Computed values

When KAs2 (C2/m) is calculated with r²SCAN+rVV10, the elastic constant (C11) is 43.1 GPa, the elastic constant (C12) is 4.4 GPa, the elastic constant (C13) is 15.4 GPa, the elastic constant (C22) is 93.2 GPa, the elastic constant (C23) is 18.2 GPa and the elastic constant (C33) is 44.8 GPa.
We ran r²SCAN on tetragonal Mg5PdAg4 (P4/mmm, tetragonal) and found that its highest phonon energy is 35 meV.
When orthorhombic osmium diboride is calculated with r²SCAN, the calculated band gap is 0.0 eV. In the lab, it shows a band gap of 0 eV (orthorhombic, metallic, no gap).
We ran r²SCAN+rVV10 with HSE06 band edges on InOBr on ZrNBr (remark: this method failed a lab check: barrier for holes) and found that its hole barrier from the lower sheet into the upper is 0.977 eV.
When hexagonal Y10In3As3 (P-62m, hexagonal) is calculated with r²SCAN, the field gradient Vzz (In) is 9.32 ×10²¹ V/m², the field gradient's asymmetry (In) is 0.10, the quadrupole coupling size (In) is 174 MHz, the highest NQR line (In) is 29.0 MHz, the field gradient Vzz (As) is 5.06 ×10²¹ V/m² and the field gradient's asymmetry (As) is 0.43.
When triclinic Am4Zr3O12 (P-1, triclinic) is calculated with r²SCAN, the electrons per atom (filled shells, O 2p) is 4.8 and the band centre from the valence band top (filled shells, O 2p) is -4.25 eV.
When erbium substituting for silver in tetragonal Ag2InAlSe4 (I-4, tetragonal) (Wyckoff position 2a at (0, 0, 0), chemical potentials most favourable to the defect) is calculated with r²SCAN+rVV10 with HSE06 band edges (remark: further charges may be stable), the formation energy with Fermi level at valence band top (charge +2) is 0.06 eV and the formation energy with Fermi level at valence band top (charge 0) is 2.80 eV.
When a tetragonal YSi2(001) contact to TiCoSb(110) is calculated with r²SCAN+rVV10 with HSE06 band edges (remark: this method failed a lab check: a barrier's change between two metals on one substrate), the electron barrier is 0.635 eV and the hole barrier is 0.765 eV.